formula; symmetry; case; method; remark; result; measured
tetragonal CBrN; P4/nmm; -; vdW-DF3-opt1; without LO-TO splitting; ω_max(Γ) 2204 cm-1; CBrN (Pmmn): highest zone-centre phonon 2190 cm⁻¹ (polycrystal, 78 K, Raman)
tetragonal Ga₂AuSc₃; P4/mmm; -; DFT-PBEsol; -; "ab-plane ρ × λ 14.46 10⁻¹⁶ Ω m²; ρ_0λ along c 23.18 10⁻¹⁶ Ω m²; Poisson's ratio (Voigt–Reuss–Hill average) 0.331"; -
rhombohedral Nb₃ScMg₄N₈; R3̄m; -; DFT-r2SCAN; -; g(E_F) 0.23 per eV per atom; -
cubic PtCo₆Y₁₂; Im3̄; -; DFT-r2SCAN; -; electric field gradient V_zz at Pt 0.00 ×10²¹ V/m²; -
orthorhombic PbGaFe₄; Amm2; -; DFT-r2SCAN; -; "maximum atomic magnetic moment μ_max 2.79 Bohr magnetons; μ_0M_s 1.22 T; spin polarization ratio at the Fermi energy (absolute value) 31 %; ferromagnetic stabilization energy relative to the lowest competing magnetic order 9 meV per magnetic atom"; -
Rb3Cr3Se2S4; P1; -; DFT-PBEsol; doubtful; hole eff. mass (directional harmonic avg.) 1.749 m_e; -
monoclinic In₉Ag₃Sr; C2/m; -; DFT-r2SCAN; -; second-order elastic constant C46 -4.0 GPa; -
AgGa2AsSe2; I-4m2; Ag on Ga's site, in the growth that favours it most; r2SCAN+rVV10 with HSE06 band edges; further charges may be stable; "E_f(q = -1, E_F = E_VBM) 1.73 eV; E_f(q = -2, E_F = E_VBM) 2.54 eV"; -
triclinic C₁₇H₁₄O₆S; P1̄; -; r2SCAN+rVV10; -; "formation energy relative to the convex hull 247 meV/atom; cohesive energy 5.12 eV/atom; calculated density 1.55 g/cm3"; -
trigonal In₂VZr₃C₂; P3m1; -; LDA (VWN); -; electronic density of states near the Fermi level (within about 0.2 eV) 0.407 states/eV per atom; -
Ti3VAl2N2; P-3m1; P-3m1 order with 0% unlike pairs; DFT-r2SCAN; -; "electronic density of states near the Fermi level (within about 0.4 eV) 0.462 states/eV per atom; ΔE vs. P3m1 order -3.183 meV/atom"; -
trigonal Fr₃LuP₂O₈; P3̄m1; O vacancy (V_O), site 2d at 1/3 2/3 0.87; r2SCAN with HSE06 band edges; further charges may be stable; "unpaired electron number in the q = +2 state 0.00; unpaired electron number in the q = +1 state 1; unpaired electron number in the q = 0 state 0.00"; -
YSc5Zn4; P4/mmm; -; DFT-r2SCAN; -; volume 21 Å3/atom; -
hexagonal CuDy₃SiS₇; P6₃; at 300 K; DFT-r2SCAN; -; "phonon frequency below which 50% of the heat is carried 39 cm-1; phonon frequency below which 90% of the heat is carried 92 cm-1"; -
tetragonal AlPt₂CaGe; P4/nmm; -; DFT-r2SCAN; -; "calcium 3d density of states at the Fermi energy per eV per calcium atom 0.39; platinum 5d density of states at the Fermi energy per eV per platinum atom 0.49; aluminum 3p density of states at the Fermi energy per eV per aluminum atom 0.49; germanium 4s density of states at the Fermi energy per eV per germanium atom 0.044; germanium 4p density of states at the Fermi energy per eV per germanium atom 0.56"; -
tetragonal Mo₂VTi₂; I4/mmm; -; r2SCAN+rVV10; the magnetic order is undecided; "maximum atomic magnetic moment μ_max 0.44 Bohr magnetons; μ_0M_s 0.00 T; spin polarization ratio at the Fermi energy (absolute value) 0.00 %; ferromagnetic stabilization energy relative to the lowest competing magnetic order -1 meV per magnetic atom"; -
tetragonal VTiBa₂O₆; I4/mmm; (110) slab, Ba₂O₂-terminated, with TiVO₄ beneath, from the bulk band edges; DFT-HSE06; -; surface EA 1.0 eV; -
rhombohedral VTlRb₂I₆; R3̄; -; r2SCAN+U+rVV10; -; "mean Bader atomic volume of rubidium 32.2 Å³; mean Bader atomic volume of thallium 32.0 Å³; mean Bader atomic volume of vanadium 11.7 Å³; mean Bader atomic volume of iodine 51.6 Å³"; -
As2TeSe2; R3m; -; r2SCAN+rVV10; -; "density-of-states mass of conduction electrons 0.57 m_e; electron effective density of states (Nc) at room temperature 1.1e+19 cm^-3; energy separation between the two lowest conduction bands 0.27 eV; hole effective mass m_p* 0.35 m_e; density of states effective mass of holes 1.6 m_e; valence band effective density of states N_v at room temperature 4.9e+19 cm^-3"; -
Sr3LaNi2O8; Amm2; -; r2SCAN+U; -; "μ_0M_s 0.065 T; spin polarization at the Fermi level 100 %"; -
cubic PtRb₂H₆; Fm3̄m; -; DFT-r2SCAN; -; "frequency ω of the strongest infrared-active mode 1726 cm-1; maximum IR mode intensity 5715 km/mol; total infrared absorption intensity 5980 km/mol; maximum polar-mode LO frequency ω_LO 1794 cm-1"; -
orthorhombic Zr₂AtCl₅; Amm2; -; r2SCAN+rVV10; -; electron effective mass m* 2.10 m_e; -
rhombohedral Pt₂RbS₃; R3̄m; H at an interstitial site (Hᵢ), in the growth that favours it most; r2SCAN with HSE06 band edges; -; defect formation energy at mid-gap 1.39 eV; -
As2SO6; P21212; -; r2SCAN+rVV10; -; "magnitude of the S quadrupole coupling constant 8.20 MHz; highest nuclear quadrupole resonance frequency of sulfur 4.37 MHz"; -